Computed values

compound & symmetry & system & observed & theory & remark & result \\
\hline
tetragonal lithium beryllium iodide Li$_{2}$BeI$_{4}$ & I$\bar{4}$2m & - & - & r²SCAN+rVV10 shifted to the HSE06 gap & - & refractive index perpendicular to the c axis at 589 nm 1.92; refractive index n in the crystallographic c direction at λ = 589 nm 1.91 \\
Sr3Fe2O5Cl2 & I4/mmm & - & optical gap 2.2 eV (from a Tauc plot that assumes a direct gap, at room temperature, by spectroscopic ellipsometry, on a single crystal) & DFT-HSE06 & - & theoretical direct band gap 3.69 eV \\
I-43d Bi4Si3O12(110) on Fm-3m ZrO2(110) & - & - & - & r²SCAN+rVV10 with HSE06 band edges & - & VBM of the film relative to the substrate 0.613 eV; CBM of the film relative to the substrate 0.453 eV \\
orthorhombic NiC$_{2}$N$_{4}$H$_{2}$ & Pnnm & - & - & DFT-r2SCAN & - & E$_{hull}$ 148 meV atom⁻¹; cohesive energy E$_{c}$ 4.82 eV per atom; calculated density 2.58 g/cc \\
tetragonal Ti-Ta-Mn compound Ti$_{3}$TaMn$_{2}$(110) & P4/mmm & 8.4 Å film & - & DFT-HSE06 & doubtful: it includes the strain energy of another functional's geometry & surface energy per unit area 2.66 J/m^2 \\
orthorhombic Be$_{4}$SiAs & Cmmm & - & - & DFT-r2SCAN & - & calculated density 2.60 g/cc; energy relative to the most stable decomposition products 623 meV atom⁻¹; cohesive energy E$_{c}$ 3.27 eV per atom; total DOS at the Fermi energy 0.23 per eV per atom \\
cubic HfN(100)/zircon-type YVO$_{4}$(110) junction & - & - & - & r²SCAN+rVV10 & this method failed a lab check: work of separation & work of separation 1.68 J/m^2 \\
La4Mg3Pd & P4/mmm & - & - & DFT-r2SCAN & - & average volume per atom 29.6 Å³/atom \\
monoclinic Tb$_{3}$ONSe$_{2}$ & C2/m & at 300 K & - & DFT-r2SCAN & - & phononic part of the thermal conductivity 4.4 W/mK; phonon thermal conductivity of the isotopically pure crystal 4.5 W/mK; polycrystalline lattice thermal conductivity (100 nm grain size) 3.0 W/mK; lattice thermal diffusivity 2.5 mm²/s; isochoric heat capacity Cv 1.75 MJ/(m³ K); heat-capacity-weighted anharmonic linewidth-to-frequency ratio in percent 1.1 \\
triclinic lithium nickel manganese oxide Li$_{3}$Ni$_{3}$MnO$_{8}$ & P$\bar{1}$ & - & - & r²SCAN+U shifted to the HSE06 gap & - & theoretical E$_{onset}$ − E$_{g}$ 0.22 eV; threshold energy for direct absorption of 10 per micrometer 3.13 eV; direct contribution to the absorption coefficient at 589 nm 0.00 per μm; ideal solar conversion efficiency of a 0.5 micron thick PV cell without phonon-assisted absorption 15.5 % \\
tetragonal La$_{2}$Rh$_{4}$SbAs$_{3}$ & P$\bar{4}$m2 & - & - & DFT-r2SCAN & - & theoretical band gap with SOC 0.00 eV \\
orthorhombic Hf-Ni-Ir-Pt compound HfNiIrPt & Pmmm & - & - & DFT-r2SCAN & metallic, and in good metals electrons carry most of the heat & Pugh ratio (K/G) 1.92; longitudinal speed of sound 4.86 km/s; transverse acoustic velocity 2.69 km/s; v$_{m}$ 3.00 km/s; Debye temperature θ$_{D}$ 364 K; amorphous limit of the lattice thermal conductivity 0.95 W/mK \\
Tl(0001)/ZnO(11$\bar{2}$0) (wurtzite type) & - & - & - & r²SCAN+rVV10 & this method failed a lab check: a work of adhesion's change between two substrates & work of separation 0.79 J/m^2; min(W$_{sep}$, 2γ_metal) 0.79 J/m^2; equilibrium wetting angle θ$_{eq}$ 46 ° \\
monoclinic TlPmGeS$_{4}$ & P2$_{1}$/m & - & - & r²SCAN+rVV10 & - & zz component of the Tl electric-field-gradient tensor in its principal axis system 5.75 ×10²¹ V/m²; EFG asymmetry parameter η at the Tl site 0.09; zz component of the Ge electric-field-gradient tensor in its principal axis system -2.97 ×10²¹ V/m²; EFG asymmetry parameter η at the Ge site 0.15; Ge NQCC (absolute value) 14.1 MHz; highest Ge NQR frequency 2.34 MHz \\
triclinic C$_{8}$H$_{12}$FN$_{7}$O$_{3}$ & P$\bar{1}$ & - & - & r²SCAN+rVV10 & - & energy separation between the two highest valence bands 0.00 eV \\
C6H16Br4Cu2N2 & P21/c & - & - & r²SCAN+rVV10 & - & in-plane m$_{e}$* 0.67 m₀; electron effective mass for density of states calculations 0.77 m₀; effective conduction band density of states (300 K) 1.7e+19 cm^-3; E$_{CB2}$ − E$_{CB1}$ 0.58 eV; hole effective mass m$_{p}$* 11 m₀; in-plane hole effective mass 7.6 m₀ \\
triclinic scandium titanium nitride ScTi$_{9}$N$_{9}$(103) & P$\bar{1}$ & - & - & DFT-r2SCAN & - & work function 2.75 eV \\
orthorhombic Cr-Mo-Ir-Zn compound Cr$_{2}$MoIr$_{6}$Zn$_{3}$ & Cmmm & - & - & optB86b-vdW & doubtful: it includes the strain energy of another functional's geometry & mixing energy relative to MoIr$_{2}$Zn and CrIr$_{2}$Zn in the P4/mmm structure 6.433 meV atom⁻¹ \\
triclinic MnV(P$_{2}$O$_{7}$)$_{2}$ & P1 & - & - & r²SCAN+U & - & per-atom electron population of the occupied O(2p) states 5.0; DOS-weighted average of E − E$_{VBM}$ over occupied O 2p states -3.78 eV \\
tetragonal calcium vanadium oxide Ca$_{2}$VO$_{4}$ & I4/mmm & - & - & rMS-RPBEl & - & magnetic moment 0.14 μB per atom \\
monoclinic uranium hafnium oxide UHf$_{2}$O$_{6}$ & C2/m & - & - & MACE-MPA-0 (machine-learned potential) & - & K$_{0}$ 140 GPa \\
tetragonal Zn$_{5}$Se$_{4}$Te & I$\bar{4}$m2 & +2% biaxial strain in the (100) plane, other dimensions held & - & DFT-HSE06 & - & theoretical energy gap 1.74 eV \\
rhombohedral gallium aluminum fluoride GaAlF$_{6}$ & R$\bar{3}$ & mobile holes (h⁺) & - & r²SCAN with spin–orbit coupling & The holes are so heavy that they may hop rather than move in bands, which the calculation assumes & peak τ-scaled power factor σS²/τ at 300 K 21 ×10¹⁰ W/(m K² s); peak τ-scaled power factor σS²/τ at 600 K 28 ×10¹⁰ W/(m K² s); peak τ-scaled power factor σS²/τ at 900 K 27 ×10¹⁰ W/(m K² s) \\
monoclinic LaV(PO$_{4}$)$_{2}$ & C2 & at 600 K & - & r²SCAN+U & - & single-grain lattice thermal conductivity κ$_{l}$ (a axis, 100 nm grain) 1.5 W/mK; b-axis lattice thermal conductivity of a single 100 nm grain 2.1 W/mK; intragrain lattice thermal conductivity along c for a grain size of 100 nm 1.3 W/mK \\